First-principles data

| Formula | Symmetry | Method | Remark | Formation enthalpy [eV atom⁻¹] | measured |
|---|---|---|---|---|---|
| PuPb₃Na₂Se₆ | C2/m | r²SCAN+rVV10 | - | -1.09 | - |
| Mn₃MgTe₄ | P-4m2 | r²SCAN+rVV10 | - | -0.66 | - |
| ZnBaOTe | P6₃mc | DFT-r2SCAN | - | -1.86 | - |
| Ga₃Zn₄Sr₂Si | P-4m2 | DFT-r2SCAN | - | -0.36 | - |
| Li₂La₂Mg₂Si₃Ge | C2 | vdW-DF2 | - | -0.47 | - |
| magnesite (magnesium carbonate) | R-3c | DFT-HSE06 | - | -2.12 | formation enthalpy -1095.8 kJ/mol (magnesite, 298.15 K) |
| VRh4Zn2Ge | P4/mmm | DFT-r2SCAN | - | -0.52 | - |
| ZnHoCsTe₃ | Cmcm | revPBE | - | -1.12 | - |
| Ca2Rh3AuSn4 | P-4m2 | DFT-r2SCAN | - | -0.58 | - |
| AlW | P4/nmm | DFT-PBEsol | - | -0.09 | - |
| Au₂Hf | I4/mmm | r²SCAN0 | - | -0.61 | - |
| Cu2SnS3 | Cc | DFT-PBE | - | -0.33 | formation enthalpy -264 kJ/mol (from its formation enthalpy from sulphides) |
| Ni₄SeO₃ | I-42m | DFT-HSE06 | - | -0.79 | - |
| ZrY₃Cs₃S₈ | R-3m | r²SCAN+rVV10 | - | -2.12 | - |
| PdSr₃Ba | I4mm | DFT-PBEsol | - | -0.27 | - |
| Y2Co3Al9 | C2/c | DFT-r2SCAN | - | -0.53 | - |
| tin sesquioxide (Sn₂O₃) | R-3 | DFT-r2SCAN | - | -1.62 | - |
| CsTl2InCl4 | P2/m | r²SCAN+rVV10 | - | -1.38 | - |
| VNb₂N₃ | Amm2 | DFT-HSE06 | - | -1.24 | - |
| Ga₅In₂P₆Sb | R3m | DFT-PBEsol | - | -0.26 | - |
| YSbO₄ | I4₁/a | DFT-r2SCAN | - | -2.57 | - |
| AlAuO₂ | R-3m | DFT-r2SCAN | - | -2.08 | - |
| RhY₃K₃O₈ | R-3m | DFT-r2SCAN | - | -2.56 | - |
| BiIn₂NaI₆ | R3 | N12 | doubtful: it includes the strain energy of another functional's geometry | -0.57 | - |
| Sn₂Zn₂HgTe₅ | Imm2 | DFT-PBEsol | - | -0.18 | - |
| GeSn₂Se₆ | C2/m | DFT-r2SCAN | doubtful: it includes the strain energy of another functional's geometry | -0.33 | - |
| C₁₃H₆HgN₄OS₂ | C2/c | r²SCAN+rVV10 | - | 0.07 | - |
| Bi₂Pt₂Sr | P2₁/m | r²SCAN+rVV10 | - | -0.62 | - |
| PtMgLaGe₂ | I-4m2 | r²SCAN+SOC | - | -0.88 | - |
| In2BAl2Sb5 | Imm2 | DFT-r2SCAN | - | -0.04 | - |
| alpha-ruthenium tetraphosphide | P2₁/c | DFT-PBEsol | - | -0.51 | - |
| GaRbCs₂F₆ | Fm-3m | DFT-r2SCAN | - | -3.07 | - |